1. layered hexagonal MoMgN<sub>2</sub>, +1% uniaxial strain parallel to [0001]: r²SCAN a-axis lattice constant 2.908 Å, c-axis length 10.62 Å, ρ<sub>calc</sub> 6.330 g/cm3, average nearest-neighbor distance 2.132 Å, distance from magnesium to the closest atom in its first coordination shell 2.158 Å, longest center-to-vertex distance in the Mg coordination polyhedron 2.158 Å [experimental value: unstrained MoMgN2 (P63/mmc): a = 2.924 Å (powder XRD)]
2. GaNi<sub>8</sub>As<sub>2</sub> (Immm, #71): r²SCAN imaginary part of the dielectric constant due to interband transitions at 3 eV 9.7, imaginary part of the dielectric constant due to interband transitions at 5 eV 7.1
3. Ti<sub>2</sub>CO (I4<sub>1</sub>/amd, #141): r²SCAN imaginary part of the dielectric constant due to interband transitions at 0.5 eV 21, imaginary part of the dielectric constant due to interband transitions at 0.75 eV 27, imaginary part of the dielectric constant due to interband transitions at 1 eV 21, imaginary part of the dielectric constant due to interband transitions at 1.25 eV 17, imaginary part of the dielectric constant due to interband transitions at 1.5 eV 13, imaginary part of the dielectric constant due to interband transitions at 2 eV 9.0
4. Hf<sub>3</sub>Ba<sub>4</sub>O<sub>10</sub> (I4/mmm, #139), -1% uniaxial strain parallel to [001]: GGA-PBEsol volume 15 Å^3/atom
5. Ca4GdO(BO3)3 (Cm): r²SCAN largest local spin moment inside an integration sphere 6.84 Bohr magnetons
6. TiSc<sub>3</sub>O<sub>6</sub> (P-1, #2): r2SCAN+U electron DOS mass m<sub>de</sub> 2.4 m₀, N<sub>C</sub> (300 K) 9.3e+19 cm^-3, spacing of the two lowest conduction bands in the spin channel of the CBM 0.06 eV, opposite-spin CB edge relative to the overall CB minimum 0.18 eV, hole effective mass 8.7 m₀, hole DOS effective mass 5.9 m₀
7. C<sub>8</sub>H<sub>10</sub>O<sub>3</sub> (P-1, #2): r2SCAN+rVV10 formation energy -0.4 eV atom⁻¹
8. GaMoTiC (P-6m2, #187): r²SCAN λ at the reflectance dip 530 nm, minimum reflectance of the dip 45 %
9. amorphous AlZrKBO<sub>x</sub> (Al:Zr:K:B = 49:20:17:14): r2SCAN with HSE06's shift (remark: a learned potential made the glass) theoretical Tauc gap 5.637 eV, refractive index (633 nm) 1.697
10. Sr2YbOsO6 (P21/c): r²SCAN effective mass of electrons along the crystallographic b axis 8.0 m₀, electron mass 10° off the a-axis 8.8 m₀, electron effective mass m<sub>e</sub>* at 10° from the (001) normal 9.7 m₀
11. AgBi5Se8 (F-43m): r2SCAN+rVV10 principal EFG component V<sub>zz</sub> at the Ag site 0.00 ×10²¹ V/m²
12. K$_{5}$TiCl$_{8}$ (Cmmm): r2SCAN+U+rVV10 effective density of states in the valence band at 300 K 6.4e+20 cm^-3, energy offset ΔE to the next same-spin valence band 1.64 eV, ΔE to VB top of opposite spin 1.72 eV
13. Al<sub>4</sub>NiZnO<sub>8</sub> (R3m, #160), at T = 600 K: r2SCAN+U lattice thermal conductivity κ<sub>L</sub> of an individual 100 nm crystallite along the a axis 3.4 W/m·K, intragrain lattice thermal conductivity along b for a grain size of 100 nm 3.4 W/m·K, grain-interior phonon thermal conductivity parallel to c at 100 nm grain size 2.8 W/m·K
14. Ru<sub>4</sub>Ta<sub>3</sub>Li(100) (I4/mmm, #139): r²SCAN surface energy per unit area 2.8 J/m²
15. Sn<sub>3</sub>As<sub>2</sub> (R-3m, #166), without spin polarization: r2SCAN+rVV10 formation energy -0.1 eV atom⁻¹
16. BaTb$_{2}$PdO$_{5}$ (P4/mbm): r²SCAN mean atoms-in-molecules (AIM) charge on Ba 1.54 e, mean atoms-in-molecules (AIM) charge on Tb 2.15 e, mean atoms-in-molecules (AIM) charge on Pd 0.74 e, mean atoms-in-molecules (AIM) charge on O -1.31 e
17. Cs2NaAmF6 (Fm-3m): r²SCAN minimum americium–fluorine bond distance d<sub>min</sub> 2.28 Å, minimum sodium–fluorine bond distance d<sub>min</sub> 2.31 Å, minimum cesium–fluorine bond distance d<sub>min</sub> 3.24 Å
18. BeMgS<sub>2</sub> (I-42d, #122), temperature: 300: r2SCAN+rVV10 max. principal κ<sub>L</sub> (300 K, BTE, r2SCAN) 25.50 W/m·K, direction-averaged phonon thermal conductivity of the isotopically pure crystal at 300 K from the Boltzmann transport equation with r2SCAN 24.98 W/m·K, four-phonon contribution to the total scattering rate of heat-carrying phonons at 300 K (BTE, r2SCAN) 5.7 %, cutoff MFP giving half of the total lattice thermal conductivity at 300 K by the BTE with the r2SCAN meta-GGA 94.0 nm, aa component of the lattice thermal conductivity tensor at 300 K (BTE with r2SCAN force constants) 25.50 W/m·K, lattice thermal conductivity along the b axis at 300 K (BTE, r2SCAN) 25.50 W/m·K
19. D03 Mg<sub>3</sub>Pr: r²SCAN median phonon energy weighted by contribution to the resistivity at 77 K 8.4 meV
20. HfAg<sub>3</sub>Te<sub>4</sub> (P-43m, #215): r2SCAN+rVV10 Te 5p PDOS per atom integrated over occupied states 4.5, E<sub>F</sub>-referenced center of mass of the occupied Te 5p partial DOS -2.12 eV
21. IrCoLa<sub>4</sub> (Cmmm, #65): r²SCAN La 5d partial density of states at the Fermi level per eV per La atom 0.77, La 4f partial density of states at the Fermi level per eV per La atom 0.072, Co 3d partial density of states at the Fermi level per eV per Co atom 0.22, Ir 5d partial density of states at the Fermi level per eV per Ir atom 0.13
22. InSc<sub>3</sub>Li<sub>4</sub>S<sub>8</sub> (R-3m, #166): r²SCAN volume 18 Å^3/atom
23. Hg<sub>5</sub>S<sub>2</sub>SeTe<sub>2</sub> (C2/m, #12): r²SCAN minimum optical phonon frequency ω<sub>min</sub> at the Γ point (imaginary modes negative) -45.92 1/cm
24. Ti3O3N2 (Cmcm), interstitial N, in equilibrium with the phases into which the crystal would decompose: r2SCAN with HSE06 band edges (remark: further charges may be stable) E<sub>form</sub> at the VBM (q = +1) 1.42 eV, E<sub>form</sub> at the VBM (q = 0) 2.77 eV